Sb2STe2 (space group #8), at 3 GPa
functional: rev-vdW-DF2
mean atomic volume: 27 Å^3/atom

Zr2C (space group #166)
functional: r²SCAN
mean atomic volume: 17 Å^3/atom

GaBNAs (space group P-6m2), at 1.5 GPa
functional: MACE-MPA-0+D3(BJ) (machine-learned potential)
mean atomic volume: 15 Å^3/atom

RbNa2AcI6 (space group #146)
functional: r²SCAN+rVV10
mean atomic volume: 44 Å^3/atom

BaZn2Bi2 (space group #69)
functional: r²SCAN
mean atomic volume: 28 Å^3/atom

ordered K0.5Na0.5InIBr (space group #10)
functional: PET-OMAD-S (machine-learned potential)
mean atomic volume: 36 Å^3/atom

AgInTe2 (space group P-4m2)
functional: rVV10
mean atomic volume: 35 Å^3/atom
expt.: AgInTe2 (I-42d): volume 33.02 Å³/atom (diffraction)

Mn7Ni (space group #47)
functional: GGA-PBEsol
remark: doubtful
mean atomic volume: 11 Å^3/atom

HgGaSbS (space group #160)
functional: GGA-PBEsol
mean atomic volume: 27 Å^3/atom

SrPt2AlSi (space group #129)
functional: r²SCAN
mean atomic volume: 19 Å^3/atom

GaOF (space group P41212)
functional: r²SCAN
mean atomic volume: 11 Å^3/atom

ordered Ba3PdI1.5Cl0.5 (space group #12)
functional: r²SCAN+rVV10
mean atomic volume: 39 Å^3/atom